Simulation summary

formula, space group, case, theory, remark, result, experiment
Cd3MgGe2O8, "R-3m, no. 166", -, DFT (r2SCAN), -, me* 0.24 mₑ, -
Au2Rb3I, "I4/mmm, no. 139", -, r2SCAN shifted to the HSE06 gap, -, refractive index perpendicular to the c axis at 589 nm 2.08; nc(589 nm) 2.06, -
In on Si(111), -, -, DFT (r2SCAN), -, interface energy per unit area 0.42 J m-2, -
Zn12AuMg16, "Cm, no. 8", -, DFT (r2SCAN), -, mean net atomic charge of Mg from Bader analysis 1.43 e; mean net atomic charge of Au from Bader analysis -2.68 e; mean net atomic charge of Zn from Bader analysis -1.69 e, -
corundum (alumina), -, Zn_Al–Ti_Al, hybrid DFT (HSE06), -, pairing energy for (Ti_Al–Zn_Al)^{••} from Ti_Al^{•} + Zn_Al^{•} (positive means attraction) -0.22 eV; pairing energy for (Ti_Al–Zn_Al)^{•} from Ti_Al^{•} + Zn_Al^{×} (positive means attraction) 0.19 eV; pairing energy for (Ti_Al–Zn_Al)^{×} from Ti_Al^{•} + Zn_Al′ (positive means attraction) 0.69 eV; pairing energy for (Ti_Al–Zn_Al)′ from Ti_Al^{×} + Zn_Al′ (positive means attraction) 0.14 eV; pairing energy for (Ti_Al–Zn_Al)′′ from Ti_Al′ + Zn_Al′ (positive means attraction) -0.44 eV, -
Al2Cu2Te3Se, "C2, no. 5", -, r2SCAN with spin–orbit coupling, -, undoped electrical conductivity over relaxation time at 900 K 0.00098 ×10¹⁸ per Ω m s, -
Np2CeNa3Se6, "C2/m, no. 12", -, r2SCAN+rVV10, -, energy separation to the next valence band of the same spin 0.11 eV; energy spacing ΔE between the α- and β-spin valence-band tops 1.76 eV, -
Ba3Sr2Pd2, C2/m, -, DFT (r2SCAN), -, rigidity modulus 7.8 GPa; E 20.1 GPa; ν 0.28; D_calc 4.49 g/cc; bulk modulus 14.7 GPa; universal anisotropy factor AU 0.79, -
Al2EuAs2O7, "R32, no. 155", -, r2SCAN with spin–orbit coupling, -, spin magnetization 0.45 T, -
IrV11, "Immm, no. 71", "(001) face, 18.7 Å film", r2SCAN+SOC, -, workfunction 4.9 eV, -
hexagonal K3Bi, P63/mmc, at 2 GPa, PET-OMAD-S+D3(BJ) (machine-learned potential), -, volume per atom 36 Å^3/atom, K3Bi (P63/mmc) at ambient pressure: volume = 45.17 Å³/atom (diffraction)
AlZr3C2 MAX phase, "P63/mmc, no. 194", -, DFT (r2SCAN), -, single-crystal elastic constant C11 326 GPa; single-crystal elastic constant C12 75.6 GPa; single-crystal elastic constant C13 72.2 GPa; single-crystal elastic constant C33 267 GPa; single-crystal elastic constant C44 105 GPa, -
Pd2La, "P6/mmm, no. 191", -, DFT (r2SCAN), -, mean imaginary part of the interband dielectric function from 800 to 2500 nm 16, -
epsilon-bismuth oxide, -, "C_O, site 8e at 0.13 0.06 0.83, in the growth that favours it most", r2SCAN with HSE06 band edges, further charges may be stable, formation energy in the +4 charge state with the Fermi level at the valence band maximum -4.69 eV; formation energy in the +3 charge state with the Fermi level at the valence band maximum -2.19 eV; formation energy in the +1 charge state with the Fermi level at the valence band maximum 2.55 eV; formation energy in the 0 charge state with the Fermi level at the valence band maximum 5.20 eV; formation energy in the -1 charge state with the Fermi level at the valence band maximum 7.48 eV, -
Al4GaZn3, "R-3m, no. 166", -, DFT (r2SCAN), -, D_calc 4.99 g/cc; energy relative to the most stable decomposition products 44 meV/atom; cohesive energy per atom 2.66 eV per atom; N(EF) 0.36 per eV per atom, -
CsK3Ag2Sb2, Pm, -, r2SCAN+rVV10, -, main component Vzz of the EFG tensor at Cs -6.21 ×10²¹ V/m²; Cs-site field-gradient asymmetry parameter 0.05; size of the Cs NMR quadrupolar coupling CQ 0.515 MHz; Cs NQR frequency ν_NQR (highest line) 0.110 MHz; main component Vzz of the EFG tensor at Ag -18.9 ×10²¹ V/m²; Ag-site field-gradient asymmetry parameter 0.14, -
AuLaSi, "P63/mmc, no. 194", -, DFT (r2SCAN), -, unscreened Drude plasma energy 2.52 eV; smallest principal Drude plasma energy ħω_p 1.46 eV; lowest plasmon excitation energy 13.31 eV; solar-weighted absorptance of an optically thick sample 51 %; T_vis of a 10 nm film 39 %; hyperbolic spectral bandwidth Δ(ħω) 0.00 eV, -
Ir9Hf2Sc, "P4/mmm, no. 123", -, DFT (r2SCAN), -, "optical dielectric constant (real part, 633 nm) -1.6; imaginary relative permittivity (2nk) at 633 nm 25", -
BaAgZn3, Fmm2, -, DFT (r2SCAN), -, unscreened Drude plasma energy 4.36 eV; smallest principal Drude plasma energy ħω_p 3.53 eV; lowest plasmon excitation energy 9.50 eV; plasmonic figure of merit −ε′/ε″ at 633 nm 0.82; solar-weighted absorptance of an optically thick sample 29 %; T_vis of a 10 nm film 26 %, -
ZnNiLaGe, "R3m, no. 160", -, OFR2, -, formation energy -0.5 eV per atom, -
IrMgAsO6, "P-31c, no. 163", -, r2SCAN with spin–orbit coupling, -, magnetocrystalline anisotropy K -4.30 MJ/m³, -
MoFe3Ba4O12, "P4/mmm, no. 123", -, r2SCAN+U, -, E_above_hull 19 meV/atom; D_calc 6.44 g/cc, -
calcium magnesium silicide, "F-43m, no. 216", -, DFT (PBEsol), -, lowest zone-center optical phonon frequency (negative if imaginary) 229.4 cm^-1; extraordinary minus ordinary refractive index 0.000, -
AlPtTb, "Pnma, no. 62", -, DFT (r2SCAN), -, rigidity modulus 38.7 GPa; E 105 GPa; ν 0.36; D_calc 10.7 g/cc; bulk modulus 122 GPa; universal anisotropy factor AU 0.74, -